Simulation summary

compound; space group; method; remark; formation energy per atom [eV per atom]; measured
CuNbTe₂ (copper niobium telluride); P6₃mc; r2SCAN; -; -0.32; -
C10H12Br4Cl2CuN2O; P-1; r2SCAN+rVV10; -; -0.26; -
Ba₄Au₂O (barium gold oxide); I4/mmm; PBEsol; -; -1.11; -
rutile FeF2; P42/mnm; RPBE; -; -1.88; formation enthalpy = -711.3 kJ/mol (298 K)
RbCoVCl₆ (rubidium cobalt vanadium chloride); C2; r2SCAN+U+rVV10; -; -1.52; -
Co-Ni compound Co₄Ni; I4/m; HSE06; doubtful: the cell isn't fully relaxed; -0.14; -
TmPt2Si2; I4/mmm; r2SCAN; -; -1.07; -
Zr3In7; C2/m; r2SCAN; -; -0.36; -
Ti₃SnO₈ (titanium tin oxide); Cmmm; r2SCAN+U+rVV10; -; -2.95; -
W-Pt compound WPt₇; Fm-3m; HSE06; doubtful: it includes the strain energy of another functional's geometry; -0.09; -
Pd-Au compound Pd₂Au; I4/mmm; r2SCAN; -; -0.05; -
Sr₃NpO₆ (strontium neptunium oxide); R-3; r2SCAN+U; -; -3.25; Sr3NpO6 (phase not stated): formation enthalpy = -3125.8 kJ/mol, or -3.2397 eV/atom (single crystal, 298 K)
Hf-Pd compound HfPd₃; Pm-3m; r2SCAN; -; -0.86; HfPd3 (P63/mmc): formation enthalpy = -354 kJ/mol, or -0.917 eV per atom
YMg3AsP2; C2/m; r2SCAN+rVV10; -; -1.01; -
Hf₄W₂Al₃C₃ (hafnium tungsten aluminum carbide); C2/c; r2SCAN; -; -0.60; -
VCrC (vanadium chromium carbide); P3m1; r2SCAN; -; -0.25; -